At the r2SCAN meta-GGA level, monoclinic Ti6C2O [C2/m] shows a magnetization M of 0.00 Bohr magnetons per atom.
At the r²SCAN+rVV10 with HSE06 band edges level, a Sb self-interstitial in monoclinic BiSb3Se6 [P2_1/m] (at the allowed chemical potentials that minimize its formation energy) (remark: further charges may be stable) shows a formation energy (charge +3, Fermi level at VBM) of -0.30 eV and a formation energy (charge +1, Fermi level at VBM) of 1.06 eV.
According to r2SCAN meta-GGA, orthorhombic CdSiAsP [I2_12_12_1] has an occupied As 4p band centre relative to the VBM of -2.62 eV, a P 3p electron count per atom (filled states) of 4.1 and an occupied P 3p band centre relative to the VBM of -2.94 eV.
At the r2SCAN meta-GGA level, tetragonal intermetallic LaAg6Ga2 [P4/mmm] shows a principal EFG component V_zz at the La site of 5.89 ×10²¹ V/m², a η_Q(La) of 0.00, an absolute value of the nuclear quadrupole coupling constant of lanthanum of 29.3 MHz, a highest La NQR frequency of 6.29 MHz, a principal EFG component V_zz at the Ga site of 2.17 ×10²¹ V/m² and a η_Q(Ga) of 0.00.
According to r2SCAN meta-GGA, tetragonal thallium radium oxide Tl2Ra3O6 [I4/mmm] has a real part of the dielectric constant at a wavelength of 633 nm of 5.0 and an imaginary part of the dielectric function at 633 nm of 2.4.
According to r²SCAN+rVV10, monoclinic lithium azide [C2/m] has a bulk modulus of 43 GPa. As measured, it has a bulk modulus of 19.1 GPa (equation of state).
According to GGA-PBEsol, cubic intermetallic Mg4Pd5Sn4 (110) [P-43m] has a specific surface energy of 1.02 J/m2.
At the HSE06 hybrid DFT level, trigonal intermetallic WMoCr (11-20) [P3m1] (6.5-Å-thick slab) shows a vacuum work function of 4.86 eV.
At the r2SCAN meta-GGA level, orthorhombic intermetallic Ag3InCu2Sn2 [Amm2] shows a D(E) averaged from about 0.2 eV below to about 0.2 eV above E_F of 0.233 states/eV per atom.
At the r2SCAN meta-GGA level, monoclinic potassium gadolinium palladium oxide KGdPdO3 (100) [C2/m] (top layer O, then GdO) shows a specific surface energy of 0.75 J/m2.
According to r²SCAN with HSE06 band edges, Mn vacancy in MnAlSi [I4mm] (in the growth that favours it most) (remark: further charges may be stable) has a formation energy with the Fermi level at midgap of 1.76 eV.
According to r2SCAN meta-GGA, amorphous Ni54Ta40P6 (remark: a learned potential made the glass; some cells are partly ordered) has a c_v (harmonic, 500 K) of 0.230 J/g·K and a c_v (harmonic, 600 K) of 0.231 J/g·K.